| Compound | Symmetry | Case | Method | Remark | Result | experiment |
|---|---|---|---|---|---|---|
| orthorhombic CoNi3Be4 | Cmmm | double counting: fixed, bands: r2scan, kelvin: 600 | r2SCAN+DMFT at 600 K with a fixed double counting, paramagnetic | - | paramagnet's gap by DMFT 0.0 eV; mass enhancement by DMFT 1.21; electronic heat capacity coefficient γ by DMFT, per formula unit 3.5 mJ/(mol K²); paramagnet's largest lasting local moment along one axis by DMFT 0.06 μB; largest instantaneous local moment along one axis by DMFT 1.24 μB | - |
| rhombohedral Cd5Mg2Te7 | R3m | -0.8% uniaxial strain along [0001] | DFT (PBEsol) | - | hole mass (harmonic mean over directions) 0.218 m_e; energy relative to the unstrained cell 0.336 meV/atom; uniaxial stress, positive in tension -0.378 GPa | - |
| Cd4SnSiO8 | P2/m | at 1.5 GPa | optB88-vdW | - | volume 12 Å³ per atom | - |
| rhombohedral Al6Ge5 | R-3c | (0001) face, Ge termination above 3 Al | DFT (r2SCAN) | - | work function 4.9 eV | - |
| monoclinic MnPtZn4 | P21/m | - | DFT (r2SCAN) | - | mean Bader basin volume (Mn) 12.1 Å³; mean Bader basin volume (Pt) 20.7 Å³; mean Bader basin volume (Zn) 12.8 Å³ | - |
| rock-salt InN | - | +1.5% uniaxial strain along [110] | DFT (r2SCAN) | without LO-TO splitting | highest zone-center phonon 310 cm⁻¹ | InN (F-43m): highest zone-centre phonon 457 cm⁻¹ (film, Raman scattering) |
| tetragonal Hf3Ge2 | P4/mbm | - | PBEsol + spin-orbit coupling | - | plasma energy (a) 3.2 eV; plasma energy (c) 3.9 eV | - |
| orthorhombic RbOsCl2F6 | Pmmn | - | r2SCAN+rVV10 | - | hole mass (along a) 15 m_e; hole mass (along b) 26 m_e; hole mass (along c) 45 m_e | - |
| rhombohedral GeSb2Te4 | R3m | - | r2SCAN+rVV10 | - | electron effective mass 0.22 electron masses | - |
| orthorhombic InVBr3 | Pnma | - | r2SCAN+U+rVV10 | - | hole mass (along a) 1.2 m_e; hole mass (along b) 1.9 m_e; hole mass (along c) 3.1 m_e | - |
| tetragonal NiGe2O6 | P42/mnm | - | r2SCAN+rVV10 | - | shear modulus 130 GPa; Young's modulus 333 GPa | - |
| tetragonal Li2MgGeTe4 | I-4 | - | r2SCAN+rVV10 | - | volume 31 Å³ per atom | - |
| Y2CoIrAl | Imm2 | - | DFT (r2SCAN) | - | states at the Fermi level per eV per atom of its element (Y 4d) 0.53; states at the Fermi level per eV per atom of its element (Co 3d) 0.55; states at the Fermi level per eV per atom of its element (Ir 5d) 0.34; states at the Fermi level per eV per atom of its element (Al 3p) 0.56 | - |
| tetragonal AuBiF4 | I41/amd | - | HSE12s | - | lowest optical phonon at the zone centre (negative if imaginary) -83.49 cm⁻¹ | - |
| tetragonal Pd2InGa | P4/mmm | - | DFT (r2SCAN) | - | width of hyperbolic range 0.00 eV; mean interband ε2 from 800 to 2500 nm 10 | - |
| tetragonal LaHfPt | P4/nmm | - | DFT (r2SCAN) | - | permittivity at 633 nm (ε1) 1.6; permittivity at 633 nm (ε2) 19 | - |
| rhombohedral Sn2TeSe | R3m | (0001) face, Se termination above Sn | r2SCAN+rVV10 | - | work function 5.7 eV | - |
| TiCu2Al deposited on ZnO(0001) | - | - | r2SCAN with HSE06 band edges | this method failed its lab check | electron barrier -0.48 eV; hole barrier 2.98 eV | - |
| Na2MoO2F4 | P21/c | - | DFT (r2SCAN) | - | highest phonon frequency 1023 cm-1; highest longitudinal phonon frequency at gamma 1023 cm-1; mean phonon frequency 302 cm-1; Debye temperature of the mean phonon frequency 579 K; widest phonon gap 308 cm-1; zero point energy 56.1 meV/atom | - |
| Ge–Te–Se glass (40 at.% Ge, 45 at.% Te and 15 at.% Se) | - | - | r2SCAN with HSE06's shift | a learned potential made the glass | refractive index at 1550 nm 4.160 | - |
| monoclinic TiVMn2As4 | P2/m | - | DFT (r2SCAN) | - | bulk modulus 86 GPa | - |
| tetragonal AlPaCl8 | I-4 | S at the Cl position (S_{Cl}) | r2SCAN+rVV10, against HSE06's band edges | - | defect's donor level, below the conduction-band bottom 2.21 eV; defect's acceptor level, above the valence-band top 2.37 eV; defect's deepest level, from the nearer band edge 1.75 eV; defect's classical barrier to capture 0.70 eV | - |
| monoclinic Cs4PuF7 | C2/m | - | r2SCAN+U | - | magnetisation 0.18 T | - |
| Ruddlesden-Popper Ca2MnO4 | I41/acd | - | r2SCAN+U | - | rms displacement along one axis at 298 K (Ca) 0.084 Å; rms displacement along one axis at 298 K (Mn) 0.053 Å; rms displacement along one axis at 298 K (O) 0.084 Å | - |
| orthorhombic Mn3Ta2S8 | Pbam | - | DFT (r2SCAN) | - | formation energy -1.0 eV per atom | - |
| rhombohedral Ac2GeAt2 | R-3m | - | r2SCAN shifted to the HSE06 gap + spin-orbit coupling | - | refractive index at long wavelengths 3.24; electronic permittivity 10.5; refractive index at 589 nm 2.56; birefringence at long wavelengths 0.577; birefringence at 589 nm 0.759; onset of direct absorption at 1 per μm 0.72 eV | - |
| trigonal Rb3NaMn2Cl8 | P-3m1 | - | r2SCAN+U+rVV10 | - | energy above hull 64 meV/atom; density 2.69 g/cm³ | - |
| cubic CaS(100) contacted by tetragonal Hf2Si(211), fit 2 | - | - | r2SCAN+rVV10 with HSE06 band edges | this method failed a lab check: a barrier's change between two metals on one substrate | electron barrier 0.380 eV; hole barrier 3.02 eV | - |
| weberite-type Sm3TaO7 | C2221 | - | DFT (r2SCAN) | 4f levels left out | energy above hull 0.0 meV/atom; density 7.95 g/cm³; formation energy with spin-orbit coupling -3.636 eV/atom | - |
| tetragonal TlAgTe2 | P4/nmm | - | r2SCAN+rVV10 | - | volume 29 Å³ per atom | TlAgTe2 (I-4m2): volume 29.23 Å³/atom (diffraction) |
| SrCd2P2 | P-3m1 | - | r2SCAN + spin-orbit coupling | - | valence split off energy 0.053 eV; valence spin splitting 0.00 meV; valence spin splitting coefficient α 0.00 eV Å; conduction spin splitting 0.00 meV; conduction spin splitting coefficient α 0.00 eV Å | - |
| YPt2In3 | P6/mmm | - | DFT (r2SCAN) | - | permittivity at 633 nm (ε1) -0.05; permittivity at 633 nm (ε2) 12 | - |